Within r²SCAN+rVV10, a neutral Pt vacancy in a sheet of MnPt2Se6 (27-atom cell) is found to have a total magnetization of the cell of 9 μB and a highest spin moment of any atom of 3.389 μB.

KEuCr2O8 (C2/m) was studied in r²SCAN, where its C46 equals -1.5 GPa.

Within r²SCAN+rVV10, Cs2CoPd2S4 (Fmmm) is found to have a volume of 25.4 Å³ per atom.

Within SevenNet-0 (machine-learned potential), MgHg2Be3S6 (Cm) is found to have a formation enthalpy of -0.73 eV per atom.

Measurements on Sc2RuIn (P4/mmm) at ambient pressure find a volume of 19.23 Å³/atom (293 K, diffraction). Sc2RuIn (P4/mmm) (at 3 GPa) was studied in mBEEF, where its volume equals 18.8 Å³ per atom.

The (11-20) surface of AgPbBr3 (R3c) was studied in r²SCAN+rVV10, where its surface formation energy equals 0.32 J/m2.

Within r²SCAN, Ta6Mo5Fe (Immm) is found to have a density of states at the Fermi level with spin-orbit coupling of 0.57 per eV per atom.

In the lab, GaP (P63mc) shows a band gap of 2.19 eV (nanostructure, film, 10 K, photoluminescence excitation). wurtzite GaP (at 2 GPa) was studied in DD-RSH-CAM, where its computed minimum direct band gap equals 2.259 eV.

EuTl2 (P63/mmc) was studied in r²SCAN, where its spectral extent of optical hyperbolicity equals 0.00 eV and its average interband dielectric loss factor ε″ over the 800–2500 nm band equals 33.

the (221) Mn3Ga surface (Pm-3m) was studied in r²SCAN, where its surface formation energy equals 1.56 J/m2.

Na2CuMnF8 (Cmmm) was studied in r²SCAN+U, where its minimum Mn–F interatomic distance equals 1.80 angstrom, its minimum Cu–F interatomic distance equals 1.81 angstrom and its minimum Na–F interatomic distance equals 2.20 angstrom.

Within HSEsol, the (010) surface of CsAuClF2 (C2/m) (9.8 Å film) (remark: doubtful: it includes the strain energy of another functional's geometry) is found to have a surface formation energy of 0.13 J/m2.

Ag2Cr2RhS6 (C2/m) was studied in r²SCAN, where its formation enthalpy equals -0.63 eV per atom.

Within r²SCAN, La2CuAg3Sn4 (P-4m2) is found to have an orbital-resolved DOS at EF for La 5d (eV⁻¹ per La atom) of 0.58, an orbital-resolved DOS at EF for La 4f (eV⁻¹ per La atom) of 0.11, an orbital-resolved DOS at EF for Cu 3d (eV⁻¹ per Cu atom) of 0.11, an orbital-resolved DOS at EF for Ag 4d (eV⁻¹ per Ag atom) of 0.071, an orbital-resolved DOS at EF for Sn 5s (eV⁻¹ per Sn atom) of 0.051 and an orbital-resolved DOS at EF for Sn 5p (eV⁻¹ per Sn atom) of 0.39.

Within r²SCAN, MnCo2Ga8 (I4/mmm) is found to have a net magnetic moment μ of 0.27 μB per atom.

Re3Ir/a-ZrO2 was studied in r²SCAN with HSE06 band edges (remark: a learned potential made the glass; doubtful), where its p-type SBH equals 3.527 eV.

Substitutional Br on the Se site in Rb3GePSe7 (P-1) (site 2i at 0.47 0.48 0.7) was studied in r²SCAN+rVV10 with HSE06 band edges, where its acceptor ionization energy (0/1-) equals 1.40 eV and its E_CBM - E(0/1-) equals 1.10 eV.

Within EAM (force field), PtPd2Au (P4/mmm) is found to have an arithmetic mean of the Voigt and Reuss shear moduli of 47.99 GPa, a Young's modulus E in the Hill approximation of 134.0 GPa, an elastic stiffness coefficient c11 of 259.9 GPa, an elastic stiffness coefficient c12 of 204.7 GPa, an elastic stiffness coefficient c13 of 191.3 GPa and an elastic stiffness coefficient c33 of 241.3 GPa.

An O-site vacancy in Ca2BiVO6 (Cmc21) (site 8b at 0.15 0.5 0.75) was studied in DD-RSH-CAM (remark: further charges may be stable), where its E(2+/0) - E_VBM equals 2.93 eV and its E_CBM - E(2+/0) equals 2.54 eV.

Ag2CuSbS4 (I-42m) was studied in r²SCAN, where its u_rms of S along c at 298 K equals 0.123 angstrom and its u_rms of S perpendicular to c at 298 K equals 0.127 angstrom.

Within r²SCAN+rVV10, KICl2 (P21/c) is found to have a hole eff. mass (a direction) of 6.0 m0 and a hole mass along the b-axis of 49 m0.

Experiment gives Sb2O3 (Fd-3m) an optical gap of 4.0 eV (roughly, for indirect transitions, at an unstated temperature, by optical measurements). Within r²SCAN, corrected for spin-orbit coupling, α-Sb2O3 is found to have a computed E_gap of 3.58 eV.

Substitutional La on the Mo site in 2H-MoS2 (P63/mmc) was studied in r²SCAN+rVV10 with HSE06 band edges (remark: further charges may be stable), where its zero-phonon line for electron capture in charge state 0 equals 1.08 eV, its Franck–Condon relaxation energy on electron trapping by the 0 charge state equals 0.03 eV, its peak photon energy emitted if electron capture by the 0 charge state is radiative equals 1.05 eV and its spectral width of the emission at T = 300 K (e⁻ capture, initial q = 0) equals 0.09 eV.

Experimentally, CdAl2Te4 (I-4) has a density of 5.1 g/cm³ (defect chalcopyrite (uncertain)). Within r²SCAN+rVV10, defect chalcopyrite CdAl2Te4 is found to have a convex hull distance ΔE_hull of 0.0 meV per atom, a crystal binding energy relative to isolated atoms of 3.25 eV per atom, a calculated density of 4.97 g cm⁻³ and a SOC-corrected formation energy of -0.545 eV per atom.